Simulation summary

compound	space group	system	theory	result	observed
(H2SO4)2(N3S4)(HSO4)	P1	-	r²SCAN+D4	V/N 13 Å3/atom	-
HfTiCo6Be2B2	P6/mmm	no spin	DFT-r2SCAN	density 8.32 g/cm^3; cohesive energy (E_coh) 5.27 eV per atom; total density of states (TDOS) at EF 0.415 per eV per atom	-
SrTeS2	P-421m	-	r²SCAN+rVV10	net magnetization 0.0 Bohr magnetons per atom	-
LiIrZnAl	F-43m	-	DFT-PBEsol	net magnetization 0.0 Bohr magnetons per atom	-
TlCu2VO4	P4_2/n	-	DFT-r2SCAN	calculated bandgap 2.0 eV	-
CaZnPF	P4/nmm	-	DFT-HSE06	calculated bandgap 2.1 eV	-
TbRhIn5	P4/mmm	-	DFT-r2SCAN	enthalpy of formation -0.6 eV per atom	-
Ca–P pair in the 8 nm Al2Ga18In16N36 layer	-	-	HSE06 with charge correction, with the valence edge from PBE+U shifted to HSE06	Et − Ev 0.8423 eV	-
In2GaAl3N6	Cm	-	PET-OMat-S (machine-learned potential)	minimum optical phonon frequency ω_min at the Γ point (imaginary modes negative) 90.73 cm⁻¹	-
MnCoSi4	P4/mmm	-	DFT-r2SCAN	enthalpy of formation -0.2 eV per atom	-
NiSi2AsP2	Imm2	-	PBEsol, at 300 K with vibrations	mean atomic volume at T = 300 K from the PBEsol functional with lattice vibrations 17.94 Å3/atom	-
γ-CuTi-type ZrAg	-	at 3 GPa	DFT (LDA)	electronic DOS in a window of about ±0.2 eV centered on the Fermi energy 0.549 states/eV per atom; mean Fermi speed 5.084 10⁵ m/s	-
YPd	Pm-3m	-	DFT-r2SCAN	net magnetization 0.0 Bohr magnetons per atom	-
ordered TcSe0.5S1.5	Imm2	-	DFT-r2SCAN	net magnetization 0.0 Bohr magnetons per atom	-
CoIrBeSi	F-43m	-	DFT-r2SCAN	density 11.08 g/cm^3; cohesive energy (E_coh) 5.68 eV per atom; total density of states (TDOS) at EF 0.203 per eV per atom	-
AgAlTe2	I-42d	-	PBE+D3(BJ)	V/N 31 Å3/atom	volume 29.31 Å³/atom (diffraction)